Calculated properties

- Sb2As2Te3 (R-3m): r²SCAN+D4 enthalpy of formation 0.0 eV/atom
- Ta2AsP (Cm): AM05 enthalpy of formation -0.8 eV/atom
- TaPtNi2 (I4/mmm): r²SCAN enthalpy of formation -0.5 eV/atom
- TcNiSi2 (Ibam): r²SCAN enthalpy of formation -0.5 eV/atom
- ordered CaIn₀.₅Ga₀.₅ (No. 225): r²SCAN enthalpy of formation -0.5 eV/atom
- strontium gallium oxide SrGaO (No. 12): r²SCAN enthalpy of formation -1.9 eV/atom
- telluronevskite (Bi3TeSe2) (P-3m1): r²SCAN+rVV10 enthalpy of formation -0.3 eV/atom
- antimony telluroiodide (No. 12): HSEsol enthalpy of formation -0.3 eV/atom; vs experiment: formation enthalpy -55.9 kJ/mol (at 298 K, by electromotive force measurements)
- barium magnesium zinc sulfide BaMgZnS₃ (No. 63): r²SCAN enthalpy of formation -1.7 eV/atom
- Sc₅ZnIn₃ intermetallic (No. 193): r²SCAN enthalpy of formation -0.5 eV/atom
- NiPS (No. 31): r²SCAN enthalpy of formation -0.4 eV/atom
- Al₃SiP₂ON₇ (No. 6): r²SCAN enthalpy of formation -1.3 eV/atom
- CaAl2La (Fm-3m): r²SCAN enthalpy of formation -0.3 eV/atom
- WRh₂ intermetallic (No. 63): r²SCAN enthalpy of formation -0.2 eV/atom
- KHgBr3 (Pm-3m): r²SCAN enthalpy of formation -1.2 eV/atom; vs experiment: KHgBr3 (phase not stated): formation enthalpy -550.2 kJ/mol, or -1.1405 eV/atom
- strontium carbonate (No. 11): r²SCAN enthalpy of formation -2.4 eV/atom; vs experiment: SrCO3 (Pnma): formation enthalpy -1220.1 kJ/mol (298 K)